wurtzite zinc sulfide, (0001)-plane biaxial strain: +2%
functional: HSE06
theoretical direct gap Eg,dir: 3.432 eV
measured: unstrained ZnS (2H, P63mc): band gap = 3.91 eV (2 K, gap at Gamma)

rutile-type silica, -2% axial strain in the [110] direction
functional: GW (G₀W₀@PBE)
theoretical direct gap Eg,dir: 8.382 eV
measured: unstrained SiO2 (P42/mnm): optical gap = 8.75 eV (single crystal, 290 K, optical absorption threshold)